Calculated properties

r2SCAN predicts that ordered MgTe<sub>0.5</sub>Se<sub>0.5</sub> (space group P-6m2) has a density of 4.52 g/cm³, an energy above competing phases of 83 meV/atom and a cohesive energy of 3.24 eV/atom.
PBE predicts that Ni<sub>2</sub>TiAl (space group Fm-3m) has a density of 6.22 g/cm³, a cohesive energy of 5.18 eV/atom and a states at Fermi level of 0.90 per eV per atom. Experiment gives it a density of 6.38 g/cm³ (DO3).
PBEsol gives NiAs-type PtSn (space group P6<sub>3</sub>/mmc) a resistivity from phonons at 300 K (in the basal plane) of 6.181 μΩ cm, a resistivity from phonons at 300 K (along c) of 14.21 μΩ cm, an electron-phonon coupling constant λ of 0.350 and an electrons' mean free path at 300 K of 14.14 nm.
PBEsol predicts that H-phase Ti<sub>2</sub>CS has a volume of 12 Å³/atom. In the lab, it shows a volume of 12.49 Å³/atom (diffraction).
r2SCAN+U predicts that bismuth manganite (space group P2<sub>1</sub>/c) has an energy of formation of -1.7 eV/atom.
r2SCAN predicts that tungsten digermanide (space group I4/mmm) has a density of 12.03 g/cm³, an energy above competing phases of 141 meV/atom and a states at Fermi level of 0.20 per eV per atom. Experimentally, it has a density of 12.1 g/cm³ (MoSi2 type, X-ray density, Ge-rich limit of homogeneity range, X-ray powder diffraction).
r2SCAN gives BiSb<sub>3</sub>Se<sub>2</sub>Te<sub>4</sub> (space group Cm) a calculated smallest direct gap of 0.222 eV.
r2SCAN predicts that Hf3Ti2Ir3 (space group P63/mcm) has a density of 14.36 g/cm³, a cohesive energy of 7.13 eV/atom and a states at Fermi level of 0.91 per eV per atom.
r2SCAN gives MnFe3As4 (space group Pm) an energy of formation of -0.2 eV/atom.
PBEsol predicts that ordered Ge<sub>0.375</sub>Si<sub>0.625</sub> (space group P-4m2) has a volume of 21 Å³/atom.
r2SCAN+U predicts that Co<sub>3</sub>O<sub>2</sub>(BO<sub>3</sub>) (space group P2/m) has a largest atomic moment of 3.05 μB and a magnetisation of 1.10 T. As measured, Co3O2(BO3) (Pbam) has an ordered moment of 3.8 μB (for Co, the largest of four cobalt sites, at a low temperature, by neutron diffraction).
SevenNet-0 (machine-learned potential) gives Li8I7Cl (space group Fm-3m) a highest zone-centre vibration of the computed cell of 264.1 cm⁻¹.
HSEsol gives Cs<sub>2</sub>Pt<sub>3</sub>Se<sub>4</sub> (space group Fmmm) a calculated least direct gap of 2.37 eV, a density of 7.47 g/cm³ and an energy above competing phases of -37 meV/atom.
r2SCAN gives Li4SrAs2 (space group R-3m) an energy of formation of -1.0 eV/atom.
r2SCAN predicts that SrZn<sub>2</sub>As<sub>2</sub> (space group P6<sub>3</sub>/mmc) has a density of 4.64 g/cm³ and a cohesive energy of 2.73 eV/atom.
r2SCAN gives NaPd (space group R-3m) a density of 5.41 g/cm³, a cohesive energy of 2.64 eV/atom and a states at Fermi level of 0.182 per eV per atom.
r2SCAN+rVV10 predicts that AgTe2I (space group P21/c) has a density of 6.07 g/cm³, an energy above competing phases of -7 meV/atom and a cohesive energy of 2.56 eV/atom.
a fit to the RPA's screening (on r2SCAN's bands) predicts that potassium sodium niobate (space group R3) has an inverse range of the screening of 1.37 Å⁻¹.
r2SCAN+rVV10 predicts that KP7 (space group P21/m) has a calculated band gap of 1.2 eV.
r2SCAN+U predicts that Mn<sub>3</sub>Fe<sub>2</sub>F<sub>12</sub> (space group P2/c) has an energy of formation of -2.8 eV/atom.
r2SCAN gives LiSb(CO3)2 (space group R-3) a volume of 11 Å³/atom.
r2SCAN gives Hf2TcOs (space group Fm-3m) an energy of formation of -0.7 eV/atom.
PET-MAD-S 1.6 (machine-learned potential) predicts that TaWN (space group P3m1) has a volume of 13 Å³/atom.
HSE06 gives Ga<sub>2</sub>TeSe<sub>2</sub> (space group Cc) a calculated least direct gap of 2.07 eV.
PET-OMat-S+D3(BJ) (machine-learned potential) predicts that Mg3HgSe4 (space group P-43m) has a lowest optical phonon at the zone centre (negative if imaginary) of 33.10 cm⁻¹, a mean lattice thermal conductivity at 300 K of 2.318 W/(m K) and a mean lattice thermal conductivity at 300 K with a single isotope of each element of 2.368 W/(m K).
r2SCAN+rVV10 predicts that 2H-silicon carbide ((10-10) plane strained biaxially by -0.5%) has a volume of 10 Å³/atom. When unstrained SiC (P63mc) is measured, the volume is 10.34 Å³/atom (diffraction).
r2SCAN predicts that Rb9Rh2O9 (space group C2/m) has a largest atomic moment of 1.27 μB, a magnetisation of 0.00 T and a lead of parallel spins over the best other order of -9 meV per magnetic atom.
r2SCAN+U gives BaCeO3 (space group Pnma) a net moment of 0.0 μB/atom.
GW (G₀W₀@r2SCAN) predicts that dicalcium silicide (space group Fm-3m) (start: r²SCAN) has a calculated band gap of 1.3 eV. When Ca2Si (Pnma) is measured, the band gap is 0.9 eV (298 K, from conductivity slope or optical absorption edge, not stated which).
PBEsol gives Ga5P3Sb2 (space group R3m) an energy of formation of -0.2 eV/atom.
PBE predicts that YFe<sub>2</sub>B<sub>2</sub> (space group I4/mmm) has a bulk modulus of 126 GPa.
rev-vdW-DF2 predicts that BaCdInH (space group P4/nmm) has an energy of formation of -0.4 eV/atom.